Simulation summary

Crystal; Symmetry; System; experiment; Functional; Remark; Result
RuIn2; P4/mmm; -; -; MACE-MPA-0 (machine-learned potential); -; enthalpy of formation -0.09 eV/atom
La4CoGe2; P21/m; -; -; r2SCAN; -; enthalpy of formation -0.57 eV/atom
amorphous Co83Zr17; -; -; -; r2SCAN; a learned potential made the glass; "phonon heat capacity Cv(500 K) in the harmonic approximation 0.377 J/g·K; phonon heat capacity Cv(600 K) in the harmonic approximation 0.380 J/g·K"
scheelite-type barium molybdate(VI); I4₁/a, No. 88; -; -; vdW-DF3-opt2; -; "polycrystalline shear modulus G 25.9 GPa; aggregate Young's modulus 68.4 GPa; polycrystalline Poisson's ratio ν 0.322; single-crystal elastic constant C11 98.0 GPa; single-crystal elastic constant C12 57.8 GPa; single-crystal elastic constant C13 45.7 GPa"
Nb₄Au(011̄2) surface; R3̄m, No. 166; -; -; r2SCAN; -; specific surface energy 2.05 J/m^2
(C₁₂H₁₄N₂)Br₂; P1̄, No. 2; -; -; r2SCAN+rVV10; -; CBM effective mass 3.00 m₀
CoCrF5; Immm; -; -; r2SCAN+U; -; "electron effective mass along a 1.1 m₀; effective electron mass in the c direction 5.5 m₀; electron effective mass me* along the b direction 5.8 m₀"
AgHg₂AlS₄(0 0 1) surface; I4̄2m, No. 121; -; -; RPBE; relaxed again to a volume 9% larger than its try's; carbon adsorption energy calculated with the RPBE functional 4.48 eV
LiRbTe; F-43m; -; -; PET-OMAD-S (machine-learned potential); -; lowest optical phonon frequency at Γ (imaginary shown as negative) 103.3 1/cm
Mn₂Pd₄GaSn; R3̄m, No. 166; -; -; r2SCAN; -; "occupation n_3d per Mn atom 5.4; mean energy of the filled manganese 3d states measured from the Fermi level -3.38 eV; occupation n_4d per Pd atom 9.4; mean energy of the filled palladium 4d states measured from the Fermi level -3.53 eV; occupation n_4s per Ga atom 1.2; mean energy of the filled gallium 4s states measured from the Fermi level -7.26 eV"
BaGeS2; P21/c; -; -; r2SCAN+rVV10; -; "minimum Ge–S interatomic distance 2.31 Å; minimum Ba–S interatomic distance 3.13 Å"
elpasolite Rb2KGaF6; Fm-3m; -; -; r2SCAN; -; enthalpy of formation -3.07 eV/atom
CaBi6V4O20; P-1; N on O's site, site 2i at 0.06 0.81 0.42, in the growth that favours it most; -; r2SCAN with HSE06 band edges; -; "formation energy E_f of the defect with charge +3 for a Fermi level at the top of the valence band -0.83 eV; formation energy E_f of the defect with charge +2 for a Fermi level at the top of the valence band -0.10 eV; formation energy E_f of the defect with charge 0 for a Fermi level at the top of the valence band 3.53 eV; formation energy E_f of the defect with charge -1 for a Fermi level at the top of the valence band 4.72 eV"
NpOF3; C2/m; -; -; HSE06; -; theoretical smallest direct gap 3.68 eV
K₂TlInCl₈; I4̄, No. 82; under 2 GPa; -; PET-OMAD-S (machine-learned potential); -; volume 26.7 Å3/atom
K₂BaSrO₃; R3m, No. 160; non-spin-polarized; -; r2SCAN; -; volume 20.5 Å3/atom
LaZnGa₃; I4mm, No. 107; Al_{Ga} center (5-fold site), 1 out of 15; -; r2SCAN+SOC; -; energy of substitution 0.24 eV
TiPtZn2; F-43m; (110) surface; -; r2SCAN; -; workfunction 4.45 eV
Sr₆La₃Cu₃Ti₃O₂₀; Cm, No. 8; -; -; r2SCAN; -; CBM effective mass 4.90 m₀
PdC₁₀N₂H₈Cl₄; P1̄, No. 2; -; volume 13.29 Å³/atom (150 K, diffraction); r2SCAN+rVV10; -; volume 12.7 Å3/atom
Tl₂AcNpSe₄; P2/m, No. 10; -; -; r2SCAN+rVV10; -; CBM effective mass 1.40 m₀
La₅AgSn₃; P6₃/mcm, No. 193; -; -; r2SCAN; -; total spin mag. moment incl. SO coupling 1.86 μB per formula unit
Mn₃Ni₅; Cmmm, No. 65; +2% [010] uniaxial strain; -; SOGGA; -; theoretical band gap Eg 0.00 eV
tavorite-type LVPF; -; -; -; r2SCAN+U; the magnetic order is undecided; "maximum local magnetic moment 1.56 Bohr magnetons; μ0M 0.27 T; energetic preference for ferromagnetism over the lowest-lying alternative ordering 0.0 meV per magnetic atom"